DFT results

* trinickel disulfide in #155: DFT-PBEsol enthalpy of formation -0.47 eV atom⁻¹ [expt.: formation enthalpy = -202.9 kJ/mol (298 K)]
* NbMoS$_{3}$ in #11: DFT (r2SCAN) computed band gap 0.00 eV
* lithium ytterbium oxide in #12: DFT (r2SCAN) computed band gap 0.65 eV
* WV$_{2}$ in #227: MACE-MPA-0 (machine-learned potential) lowest q = 0 optical phonon frequency ν$_{opt}$ (minus sign if imaginary) 117.7 1/cm
* Nb$_{3}$C$_{14}$Te$_{6}$ in #174: r²SCAN+rVV10 ρ 5.06 g/cc, energy above the convex hull of competing phases 21 meV atom⁻¹, atomization energy per atom 6.43 eV atom⁻¹, N(E$_{F}$) 0.07 per eV per atom
* Rb$_{2}$NaRuCl$_{6}$ in #164: r²SCAN+rVV10 enthalpy of formation -1.71 eV atom⁻¹
* AuCuSn2 in P-3m1: DFT-PBEsol lattice constant a 4.229 Å, c-axis lattice parameter 5.233 Å, ρ 10.20 g/cc, nearest-neighbor distance averaged over all atoms 2.667 Å [expt.: a = 4.26, c = 5.269 Å (single crystal, X-ray diffraction)]
* antiperovskite Sc$_{3}$InN in #221: rev-vdW-DF2 density of states within about 0.2 eV of the Fermi energy 0.479 states/eV per atom
* ZrTiC$_{2}$ in #123: WC (remark: doubtful: it includes the strain energy of another functional's geometry) mixing enthalpy with respect to Fm$\bar{3}$m ZrC and Fm$\bar{3}$m TiC 99.47 meV atom⁻¹
* cubic Laves phase NaPt$_{2}$: PET-OMAD-S (machine-learned potential) average volume per atom 17.4 Å³ per atom [expt.: volume = 17.45 Å³/atom (diffraction)]
* AgBiS2 in Fd-3m: hybrid DFT (HSE06) computed E$_{g}$^dir 2.29 eV
* KMo$_{3}$O$_{9}$ in #12: r²SCAN+rVV10 transport spin polarisation P$_{t}$ (negative for minority spin) 0.0 %, Fermi velocity (RMS average) 3.80 10⁵ m/s, minimum plasma frequency over all directions 0.05 eV, ρλ product 73.7 10⁻¹⁶ Ω m², minimum ρλ over the transport axes 25.9 10⁻¹⁶ Ω m², maximum Drude plasma frequency 2.69 eV
* Th$_{2}$RhAuSn$_{2}$ in #186: DFT (r2SCAN) ρ 10.75 g/cc, atomization energy per atom 5.39 eV atom⁻¹, N(E$_{F}$) 0.01 per eV per atom
* Li4Ba3Si2N6 in C2/m: hybrid DFT (HSE06) computed band gap 2.66 eV
* Sr$_{3}$Ir$_{2}$O$_{9}$ in #8: DFT (r2SCAN) ρ 7.39 g/cc, atomization energy per atom 5.12 eV atom⁻¹
* MnZn$_{2}$As$_{2}$ in #59: hybrid DFT (HSE06) computed band gap 0.97 eV